Calculated properties

At the revPBE level, Li3Al2 (#166) (lattice parameters set to Li3In2 values) shows a DOS within ~0.2 eV of EF of 0.220 states/eV per atom. At the DFT-r2SCAN level, A15 V3Ir (#223) shows a DOS within ~0.2 eV of EF of 0.575 states/eV per atom. According to DFT-PBEsol, rock-salt TaC (under biaxial strain of -1.6% in the (001) plane) has a DOS within ~0.2 eV of EF of 0.306 states/eV per atom, a mean magnitude of the group velocity on the Fermi surface of 9.770 10⁵ m/s, an isotropically averaged Drude plasma energy of 8.482 eV, a Drude ħω_p (ab-plane component) of 8.536 eV, an intraband plasma energy for polarisation parallel to the c axis of 8.372 eV and a directionally averaged resistivity–mean free path product of 6.759 10⁻¹⁶ Ω m². In experiments on unstrained TaC (Fm-3m), the plasma energy is 7.9 eV (fit to optical phase data). According to PW91, WNbC (R3m) has a DOS within ~0.2 eV of EF of 0.593 states/eV per atom and a mean magnitude of the group velocity on the Fermi surface of 5.042 10⁵ m/s. At the WC level, RhCuTi2 (#123) (lattice parameters set to RhCuAl2 values) shows a DOS within ~0.2 eV of EF of 1.089 states/eV per atom. According to DFT (LDA), L12 Au3Cu has a DOS within ~0.2 eV of EF of 0.298 states/eV per atom and a mean magnitude of the group velocity on the Fermi surface of 8.166 10⁵ m/s. At the PW91 level, the (100) surface of tetragonal SnP (9.5-Å-thick slab) shows a DOS within ~0.2 eV of EF of 0.628 states/eV per atom. According to DFT-PBEsol, AlB2-type NbB2 (+1% axial strain along [0001] at fixed cross-section) has a DOS within ~0.2 eV of EF of 0.340 states/eV per atom, a mean magnitude of the group velocity on the Fermi surface of 8.219 10⁵ m/s, an isotropically averaged Drude plasma energy of 8.504 eV, a Drude ħω_p (ab-plane component) of 8.461 eV, an intraband plasma energy for polarisation parallel to the c axis of 8.588 eV and a directionally averaged resistivity–mean free path product of 6.014 10⁻¹⁶ Ω m². At the DFT-r2SCAN level, TiAgIn2 (P3m1) shows a DOS within ~0.2 eV of EF of 0.683 states/eV per atom, a mean magnitude of the group velocity on the Fermi surface of 2.865 10⁵ m/s, an isotropically averaged Drude plasma energy of 3.037 eV, a Drude ħω_p (ab-plane component) of 3.542 eV, an intraband plasma energy for polarisation parallel to the c axis of 1.605 eV and a directionally averaged resistivity–mean free path product of 22.24 10⁻¹⁶ Ω m². According to DFT-PBEsol, W2Nb (P-3m1) has a DOS within ~0.2 eV of EF of 0.442 states/eV per atom, a mean magnitude of the group velocity on the Fermi surface of 8.053 10⁵ m/s, an isotropically averaged Drude plasma energy of 7.794 eV, a Drude ħω_p (ab-plane component) of 7.824 eV, an intraband plasma energy for polarisation parallel to the c axis of 7.732 eV and a directionally averaged resistivity–mean free path product of 7.869 10⁻¹⁶ Ω m². According to DFT-PBEsol, Ti2GaC MAX phase (P63/mmc) has a DOS within ~0.2 eV of EF of 0.332 states/eV per atom. At the DFT-r2SCAN level, A15 V3Pt (#223) shows a DOS within ~0.2 eV of EF of 1.373 states/eV per atom. At the DFT (LDA) level, inverse perovskite Sc3InN shows a DOS within ~0.2 eV of EF of 0.458 states/eV per atom. At the DFT-r2SCAN level, MgCuP (#194) shows a DOS within ~0.2 eV of EF of 0.077 states/eV per atom. According to DFT-PBEsol, RuMoN (I-4m2) has a DOS within ~0.2 eV of EF of 0.778 states/eV per atom, an isotropically averaged Drude plasma energy of 4.173 eV, a Drude ħω_p (ab-plane component) of 4.226 eV, an intraband plasma energy for polarisation parallel to the c axis of 4.066 eV, a directionally averaged resistivity–mean free path product of 9.216 10⁻¹⁶ Ω m² and an ab-plane ρ × λ of 8.959 10⁻¹⁶ Ω m². According to DFT-PBEsol, CaCu5-type YCu5 has a DOS within ~0.2 eV of EF of 0.524 states/eV per atom, a VRH shear modulus G of 50.67 GPa, a polycrystalline Young's modulus (Hill) of 134.1 GPa, an elastic constant C11 of 185.5 GPa, an elastic constant C12 of 89.63 GPa and an elastic constant C13 of 92.86 GPa. According to DFT (LDA), InAuPdSn (#156) has a DOS within ~0.2 eV of EF of 0.488 states/eV per atom and a mean magnitude of the group velocity on the Fermi surface of 8.162 10⁵ m/s. According to vdW-DF-C09, a (10-10)-cut slab of ZrN (t ≈ 8 Å, outermost Zr atoms replaced with Mo) has a DOS within ~0.2 eV of EF of 0.607 states/eV per atom, a spin polarization near the Fermi level of 2.60 % and a largest atomic spin magnetic moment of 0.399 μ_B. According to DFT-r2SCAN, B2 YAu (#221) has a DOS within ~0.2 eV of EF of 0.531 states/eV per atom, a mean magnitude of the group velocity on the Fermi surface of 6.763 10⁵ m/s, an isotropically averaged Drude plasma energy of 5.517 eV and a directionally averaged resistivity–mean free path product of 12.26 10⁻¹⁶ Ω m². At the DFT (LDA) level, a 2D form of GeSb2S4 (untwisted bilayer, S over a subsurface S site of the other layer) shows a DOS within ~0.2 eV of EF of 0.101 states/eV per atom and an adhesion energy between the two layers of 0.307 J/m2. According to DFT-PBE, MnP-type NiGe has a DOS within ~0.2 eV of EF of 0.297 states/eV per atom. According to DFT-PBE, Cu (Fm-3m) (at 16 GPa) has a DOS within ~0.2 eV of EF of 0.287 states/eV per atom, a mean magnitude of the group velocity on the Fermi surface of 11.18 10⁵ m/s, an isotropically averaged Drude plasma energy of 9.305 eV and a directionally averaged resistivity–mean free path product of 6.379 10⁻¹⁶ Ω m². In the lab, Cu (Fm-3m) at ambient pressure shows a plasma energy of 9.3 eV (bulk, Drude parameter). According to DFT-PBEsol, PdCuSn2 (#164) has a DOS within ~0.2 eV of EF of 0.335 states/eV per atom, a mean magnitude of the group velocity on the Fermi surface of 10.11 10⁵ m/s, a VRH shear modulus G of 34.94 GPa, a polycrystalline Young's modulus (Hill) of 94.46 GPa, an elastic constant C11 of 133.7 GPa and an elastic constant C12 of 98.47 GPa. According to DFT (LDA), L12 Ni3Sn (Pm-3m) has a DOS within ~0.2 eV of EF of 0.654 states/eV per atom and a mean magnitude of the group velocity on the Fermi surface of 1.598 10⁵ m/s. At the DFT-r2SCAN level, Ba2CaN2 (#139) (remark: doubtful) shows a DOS within ~0.2 eV of EF of 0.645 states/eV per atom. According to DFT-r2SCAN, Cr3Si (#225) (remark: doubtful) has a DOS within ~0.2 eV of EF of 0.416 states/eV per atom, a mean magnitude of the group velocity on the Fermi surface of 3.148 10⁵ m/s, a spin polarization near the Fermi level of -94.73 % and a largest atomic spin magnetic moment of 1.652 μ_B. At the PBEsol+SOC level, NiAs-type PtSn (#194) shows a DOS within ~0.2 eV of EF of 0.373 states/eV per atom and a mean magnitude of the group velocity on the Fermi surface of 9.414 10⁵ m/s. At the DFT-PBEsol level, Ti2CGe MAX phase (#194) (uniaxial [0001] strain of +0.75%) (remark: doubtful) shows a DOS within ~0.2 eV of EF of 0.391 states/eV per atom. According to PBE+D3(BJ), the (010) surface of AuAg (#59) (6.1-Å-thick slab) has a DOS within ~0.2 eV of EF of 0.350 states/eV per atom. According to DFT-PBEsol, YAuSn (#186) (lattice parameters set to YAuGe values) has a DOS within ~0.2 eV of EF of 0.156 states/eV per atom, an isotropically averaged Drude plasma energy of 1.923 eV, a Drude ħω_p (ab-plane component) of 2.095 eV, an intraband plasma energy for polarisation parallel to the c axis of 1.522 eV, a directionally averaged resistivity–mean free path product of 56.28 10⁻¹⁶ Ω m² and an ab-plane ρ × λ of 58.13 10⁻¹⁶ Ω m². At the WC level, WC (#194) shows a DOS within ~0.2 eV of EF of 0.280 states/eV per atom. At the LDA (VWN) level, nickeline (NiAs) (#194) shows a DOS within ~0.2 eV of EF of 0.556 states/eV per atom and a mean magnitude of the group velocity on the Fermi surface of 5.768 10⁵ m/s.